Simulation summary

According to PBEsol, Zn₆S₅Se [Pmm2, orthorhombic] (remark: without LO-TO splitting) has a highest Γ-point phonon frequency of 336 cm⁻¹.

According to PBEsol, Ti₂CuNi₃Al₂ [P4̄m2, tetragonal] (remark: without LO-TO splitting) has a highest Γ-point phonon frequency of 344 cm⁻¹.

According to PBEsol, Y3Au2In [P4/mmm] (remark: without LO-TO splitting) has a highest Γ-point phonon frequency of 168 cm⁻¹.

At the PET-OMAD-S (machine-learned potential) level, AlSiP [R3m, rhombohedral] (remark: without LO-TO splitting) shows a highest Γ-point phonon frequency of 483 cm⁻¹.

According to PET-MAD-S 1.6 (machine-learned potential), CsBrF₂ [R3̄m, rhombohedral] (remark: doubtful: it relaxed to a cell whose proportions differ from the given one's by over 8%; without LO-TO splitting) has a highest Γ-point phonon frequency of 472 cm⁻¹.

At the r2SCAN level, LaTaO4 [Cmc21] (-2.4% biaxial strain in the (010) plane) (remark: without LO-TO splitting) shows a highest Γ-point phonon frequency of 842 cm⁻¹. Measurements on unstrained LaTaO4 (P21/c) find a highest zone-centre phonon of 832 cm⁻¹ (polycrystal, 97.5% dense, infrared reflectivity fit).

At the r2SCAN+U level, PrCrTeO₆ [P3̄1c, trigonal] (remark: without LO-TO splitting) shows a highest Γ-point phonon frequency of 735 cm⁻¹.

At the CAM-B3LYP+SOC level, In₂Ti₂O₇ [C2/m, monoclinic] (ε_biax = -1% in the (001) plane) (remark: without LO-TO splitting) shows a highest Γ-point phonon frequency of 915 cm⁻¹.